Calculated properties

PET-OMAD-S (machine-learned potential) run on L12 Pt3Sn in Pm-3m, at 8 GPa finished: atomic volume = 15 Å³/atom; vs experimental value: Pt3Sn (Pm-3m) at ambient pressure: volume = 16.00 Å³/atom (diffraction)
r2SCAN+U+rVV10 run on CoThI6 (cobalt thorium iodide) in C2 finished: E_f = -0.9 eV/atom
vdW-DF-cx run on CdCl2 (cadmium chloride) in R-3m finished: atomic volume = 25 Å³/atom; vs experimental value: volume = 24.94 Å³/atom (diffraction)
MACE-MPA-0 (machine-learned potential) run on B2 NiAl, +1% biaxial strain in the (001) plane, other dimensions held (remark: without LO-TO splitting) finished: highest Γ-point phonon frequency = 262 cm⁻¹